Simulation summary

Experimentally, Sc (P63/mmc) has a shear modulus of 29.4 GPa (α, hcp, 300 K), a Young's modulus of 75.5 GPa (hcp), a Poisson's ratio of 0.269, a C11 of 99.3 GPa (hcp, single crystal, 298 K), a C12 of 45.7 GPa (α, close-packed hexagonal, single crystal, 300 K) and a C13 of 29.5 GPa (single crystal, 300 K). r2SCANh predicts that hcp Sc (P63/mmc) has an isotropic shear modulus of 41.4 GPa, an isotropic Young's modulus of 101 GPa, an isotropic Poisson's ratio of 0.216, an elastic constant C11 of 117 GPa, an elastic constant C12 of 44.5 GPa and an elastic constant C13 of 17.9 GPa.
r2SCAN predicts that non-crystalline Al–Si–Ta–O–N (15.9 at.% Al, 15.9 at.% Si, 7 at.% Ta, 38 at.% O and 23.3 at.% N) (remark: a learned potential made the glass) has a formation energy of -2.212 eV/atom.
revTPSS predicts that Al2Co2Ge2Mn2Sr (P4mm, No. 99) has a volume of 14.9 Å³/atom.
PBEsol gives fluorite-type AuGa2 a lowest optical phonon at the zone centre (negative if imaginary) of 143.9 cm⁻¹.
r2SCAN gives SrRhAlSi2 (I-4m2) (remark: metallic, and in good metals electrons carry most of the heat) a bulk over shear modulus of 1.62, a longitudinal sound speed of 6.06 km/s, a transverse sound speed of 3.53 km/s, a mean sound speed of 3.92 km/s, a Debye temperature of 444 K and a minimum lattice thermal conductivity of 1.1 W/(m K).
r2SCAN predicts that Sr2Ge3 (P41212) has a net magnetic moment of 0.00 μB/atom.
r2SCAN predicts that CMn3Zn(100) (Pm-3m, No. 221) (MnZn-terminated, with Mn2C beneath and, on the other side, Mn2C-terminated, with MnZn beneath) has a mean surface energy of 1.68 J/m² and a mean tensile surface stress averaged over directions of 1.6 N/m.
r2SCAN predicts that IrPPr (I4_1md, No. 109) has a states at the Fermi level per eV per atom of its element (Pr 5d) of 0.52, a states at the Fermi level per eV per atom of its element (Ir 5d) of 0.60 and a states at the Fermi level per eV per atom of its element (P 3p) of 0.39.
r2SCAN shifted to the HSE06 gap gives Au2ORb4 (I4/mmm, No. 139) a refractive index at long wavelengths of 1.98, an electronic permittivity of 3.93, a refractive index at 589 nm of 2.16, a birefringence at long wavelengths of 0.106, a birefringence at 589 nm of 0.495 and an onset of direct absorption at 1 per μm of 1.40 eV.
r2SCAN predicts that InLi3Pu3S8 (R-3m, No. 166) has a sizes of spin moments (with spin-orbit coupling, Pu) of 4.32 μB and a net spin moment (with spin-orbit coupling) of 13.56 μB per formula unit.
r2SCAN+rVV10 gives As4Ge (R-3m, No. 166) a bulk modulus of 87 GPa.
r2SCAN gives the (111) surface of AlCr2Se4 (Fd-3m) (ending in half a plane of Cr over Al) a moment within spheres of topmost atoms (Cr) of 3.91 μB.
r2SCAN+rVV10 gives Cs2Ni2PdS4 (Fmmm, No. 69) a quadrupole coupling size (Ni) of 47.1 MHz, a highest NQR line (Ni) of 24.3 MHz, a field gradient Vzz (S) of 2.28 ×10²¹ V/m², a field gradient's asymmetry (S) of 0.98, a quadrupole coupling size (S) of 3.83 MHz and a highest NQR line (S) of 2.20 MHz.
r2SCAN gives Ca2GaS5Sc (Cmc2_1, No. 36) a largest longitudinal e of 0.54 C/m², a largest longitudinal d of 7.9 pC/N, a largest shear d of 8.0 pC/N, a size of hydrostatic d of 7.2 pC/N, a largest longitudinal g of 54.0 mV m/N and a largest thickness coupling k2 of 2.5 %.
r2SCAN+rVV10 gives InTcI6 (C2/m) a calculated band gap of 0.78 eV.
r2SCAN gives AsCuSiZr (P4/nmm, No. 129) a resistivity at 300 K (a) of 14 μΩ cm and a resistivity at 300 K (c) of 45 μΩ cm.
r2SCAN gives InGa5 (P4/mmm) an interband ε2 (3 eV) of 4.4 and an interband ε2 (5 eV) of 0.88.
r2SCAN predicts that HfIr2SrTa (I-4m2, No. 119) has a states at the Fermi level of 0.60 per eV per atom.
HSE06 with spin-orbit coupling gives AuBiPb3S4Se (Cm, No. 8) a spin splitting at the conduction edge in HSE06 of 207 meV, a share of Rashba's pattern in the conduction edge's spins in HSE06 of 40 %, a share of the conduction edge's spins on one axis in HSE06 of 98 %, an overall share of the conduction edge's spins on one axis in HSE06 of 77 % and a valley splitting of the valence edge in HSE06 of 0.000 meV.
r2SCAN predicts that ordered Ga0.75Al0.25P0.25Sb0.75 (Pmm2, No. 25) has a volume of 26.6 Å³/atom.
r2SCAN predicts that BCrZr (P4/nmm, No. 129) has a Young's modulus of 234 GPa, a Poisson ratio of 0.28, a density of 6.64 g/cm³ and a hydrostatic bulk modulus of 175 GPa.
r2SCAN predicts that Al3CuMg2 (P6_3/mmc, No. 194) has a shear modulus of 44.8 GPa, a Young's modulus of 113 GPa, a Poisson ratio of 0.26, a density of 3.18 g/cm³, a hydrostatic bulk modulus of 79.0 GPa and a universal anisotropy index of 0.32.
r2SCAN+U gives Ca2Mn(AsO4)2·2H2O (P21/c) an elastic constant (C46) of 2.0 GPa.
r2SCAN gives the (100) surface of Gd2GeO5 (P21/c) (ending in 2 O over Gd) a filled surface states above valence top of 0.29 eV and a tensile surface stress averaged over directions of 0.9 N/m.
PBEsol gives ordered Zn0.5Hg0.5AsP (R3m, No. 160) (2:2 superlattice) a formation energy of 0.14 eV/atom.
HSE12 gives HfTaTeSSe2 (Pm) (+2.4% biaxial strain in the (001) plane, other dimensions held) a calculated band gap of 0.00 eV.
r2SCAN+rVV10 gives wurtzite GaSb (P6_3mc, No. 186) (temperature: 600 K) a frequency below which heat is carried (50%) of 42 cm-1 and a frequency below which heat is carried (90%) of 91 cm-1.
HSE06 predicts that Ba3CaLa2Cu6O14 (Cmm2) has a sizes of the largest moments within atomic spheres (Cu) of 0.65 μB.
r2SCAN predicts that the (110) surface of Na4GaAlTa2O10 (Cc) has a surface energy of 0.99 J/m2.
r2SCAN predicts that BaF8RuTl2 (P2/m, No. 10) has a mean electron effective mass of 20.00 m_e.
PBEsol predicts that Ca4Cl5P (C2/m, No. 12) (same cell size and shape as Ca4PBr5) has a lowest optical phonon at the zone centre (negative if imaginary) of 57.63 cm⁻¹, a mean electronic relative permittivity of 3.370 and a long-wavelength refractive index (mean over directions) of 1.836.
r2SCAN predicts that CaGeO3 (C2/c, No. 15) has a rms displacement along one axis at 298 K (Ca) of 0.088 Å, a rms displacement along one axis at 298 K (Ge) of 0.072 Å and a rms displacement along one axis at 298 K (O) of 0.095 Å.